First-principles data

compound; space group; system; lab value; functional; remark; result
WSe₂ doped to 10^17.5 cm⁻³ with niobium and grown at 1100 °C with the anion chemical potential a fraction 0.12 of the way from the anion-poor to the anion-rich limit; -; -; -; our DFT code (r2SCAN); in holes, at the solubility limit; common logarithm of the doping limit per cubic centimetre 21.08
wurtzite MgSe; P63mc; at 4.5 GPa; -; PET-OMat-S (machine-learned potential); -; "lattice thermal conductivity (κ_xx + κ_yy + κ_zz)/3 at room temperature 10.62 W/m-K; κ_L perpendicular to c at room temperature 9.947 W/m-K; lattice thermal conductivity κ_L along c at room temperature 11.96 W/m-K; orientation-averaged phonon thermal conductivity at room temperature for isotopically pure material 11.14 W/m-K"
Ta3N5; Cmcm; -; volume = 12.73 Å³/atom (diffraction); r2SCANh; -; atomic volume 12.7 Å³/atom
LiTaWO₄; Pm; temperature: 300; -; Boltzmann equation in PET-MAD, on a structure that the potential relaxed and DFT didn't; -; "average phonon thermal conductivity at room temperature from Boltzmann transport with an ML potential 22.90 W/m-K; maximum directional lattice thermal conductivity κ_lat at room temperature (BTE with MLIP force constants) 34.27 W/m-K; MLIP-BTE phonon thermal conductivity at room temperature, minimised over all directions 2.33 W/m-K; κ_L anisotropy (max/min) at room temperature from the phonon BTE with an ML potential 14.72; direction-averaged LTC in the isotopically pure limit at room temperature (MLP-based phonon BTE) 23.10 W/m-K; average phonon linewidth-to-frequency ratio at room temperature from the Boltzmann transport equation with a machine-learned interatomic potential 2.9 %"
Au₄In₃Sn₅; P2₁; -; -; r²SCAN; -; "theoretical density 9.73 g/cm^3; formation energy with respect to competing phases 49 meV atom⁻¹; cohesion energy 3.23 eV atom⁻¹; total DOS at the Fermi energy 0.39 per eV per atom"
Zr₂AsF₂; P3̄m1; -; -; r2SCAN+rVV10; -; formation energy from the elements -2.33 eV atom⁻¹
α-SnO; P4/nmm; sheet, 2 layers; -; r2SCAN+rVV10; -; cleaving energy 0.52 J m-2
Zr2Ir7Ge; I4/mmm; -; -; PBE; -; "theoretical density 17.15 g/cm^3; formation energy with respect to competing phases 48 meV atom⁻¹; cohesion energy 7.35 eV atom⁻¹; total DOS at the Fermi energy 0.56 per eV per atom"
rocksalt BaTe; Fm3̄m; -; -; PBE; -; low-frequency dielectric constant 13.2
Zr₆TcSb₂; P6̄2m; -; -; PBEsol; -; magnetic moment per atom 0.00 μB per atom
PdCrCl6; P2/c; -; -; r2SCAN+U; -; "theoretical density 3.19 g/cm^3; formation energy with respect to competing phases 10 meV atom⁻¹"
Ti₂NbO₂N₃; Cmcm; -; -; r²SCAN; -; "optical dielectric constant 9.30; lowest zone-center optical phonon frequency 114 cm^-1; top of the phonon spectrum at Γ with the LO–TO correction applied 835 cm^-1; lowest IR-active phonon frequency 150 cm^-1; static birefringence Δn(0) 4.49"
YIO₄; P2/c; -; -; HSE06; without LO-TO splitting; ω_max(Γ) 728 cm^-1
rock-salt TiN; Fm-3m; at 7.5 GPa; TiN (Fm-3m) at ambient pressure: bulk modulus = 292 GPa; PET-OMAD-S (machine-learned potential); -; bulk modulus K 292 GPa
MgCuP; Pnma; -; -; r2SCAN+rVV10; -; "theoretical density 4.52 g/cm^3; formation energy with respect to competing phases -21 meV atom⁻¹; cohesion energy 3.68 eV atom⁻¹"
LaThBr; P3̄m1; -; -; r2SCAN+rVV10; -; atomic volume 33.1 Å³/atom
Si2N2O; Cmc21; neutral Li interstitial, 30-atom cell; -; PBE+D3; -; "calculated maximum gap around the Fermi energy 4.791 eV; calculated E_gap (HOMO-LUMO) 0.000 eV"
Rb₂ZrAs₂; Ibam; -; -; HSE06; -; formation energy from the elements -0.79 eV atom⁻¹
MoP; P6̄m2; -1% [112̄0] uniaxial strain; -; PBEsol; -; "frequency of the lowest Γ-point optical mode (negative values denote imaginary frequencies) 412.5 cm^-1; λ 0.267; electronic MFP λ_e (T = 300 K) 11.35 nm"
Li₂BaPt₃P₃; P6̄m2; wavelength: 532, thickness: 10; -; PBEsol; -; "lowest plasma energy ħω_p over all polarisations 3.88 eV; second-highest principal plasma energy divided by the highest 1; R(532 nm) 48 %; −Re(ε)/Im(ε) at a wavelength of 532 nm 0.20; CIELAB lightness 78; a* 5"
Er₃O₄Br; Cmcm; -; -; PBE; -; formation energy from the elements -3.36 eV atom⁻¹
BaFe2O4; Ama2; transition: Néel; -; r2SCAN linear response; -; "Curie-Weiss temperature from linear response -1489 K; spin-wave bandwidth (linear response) 183 meV; magnon velocity from linear response 55.9 km s⁻¹"
Pb3I4Br2; R-3m; -; -; a switching path; -; intrinsic coercive field 0.0 MV/cm
Ti₃Ta₂Sb; P3̄m1; -; -; r²SCAN; -; calculated E_gap 0.00 eV
WMoSe₄; Pmma; -; -; GLLB-SC; -; hole effective mass (harmonic mean over directions) 0.965 m0
900 °C-grown Si with 10^19.9/cm³ Ga doping; -; -; -; VASP (PBEsol); -; "log10 of the free hole concentration p in cm⁻³ 19.90; log10 of the solubility limit in cm⁻³ 19.88; supersaturation (μ − μ_sat) 0.00742 eV"
Hf₆CoAl₂; P6̄2m; -; -; r²SCAN; -; "theoretical density 11.27 g/cm^3; formation energy with respect to competing phases -8 meV atom⁻¹; cohesion energy 5.90 eV atom⁻¹; total DOS at the Fermi energy 1.02 per eV per atom"
HgP₂; Pna2₁; -; -; HSE06 with spin-orbit coupling; -; "difference between the direct and fundamental band gaps (HSE06+SOC) 0.16 eV; SOC-induced band gap narrowing (HSE06) 0.05 eV"
NaAgSb₂O₆; R3; -; -; r2SCAN+rVV10; -; formation energy from the elements -1.50 eV atom⁻¹
PbICl; P6̄2m; -; -; r2SCAN+rVV10; -; calculated E_gap 2.40 eV
Li; Fm3̄m; biaxial ε_∥ = +3.6%, (110) plane; unstrained Li (Im-3m): resistivity = 8.55 μΩ cm (273 K, conductivity); PBEsol; -; ρ(300 K) 9.1 micro-ohm cm
LaNb₃O₆; Cm; -; -; r²SCAN; -; formation energy with respect to competing phases 19 meV atom⁻¹